Calculated properties

Task: estimate the r²SCAN result for AuCu5 (Cmmm).
Answer: volume 12.5 Å³/atom

Task: estimate the r²SCAN result for NbTaSi2P2 (P4mm).
Answer: volume 15.1 Å³/atom

Task: estimate the r²SCAN result for SnNi4Ge (Pmn2_1).
Answer: volume 12.6 Å³/atom

Task: estimate the GGA-PBEsol result for Al2Ga3N2P3 (R3m).
Answer: volume 16.5 Å³/atom

Task: estimate the GGA-PBEsol result for PtPdZrSi2 (I-4m2).
Answer: volume 15.7 Å³/atom

Q: What does GGA-PBEsol give for Cu2Ni3Co3Nb4 (Pm)?
A: The volume is 12.6 Å³/atom.

Q: What does HSE06+D3 give for SnZrS3 (Pnma)?
A: The volume is 22.5 Å³/atom.
Experiment gives it a volume of 23.63 Å³/atom (295 K, diffraction).

Q: What does r²SCAN give for ZrHfSb (P4/nmm)?
A: The volume is 22.3 Å³/atom.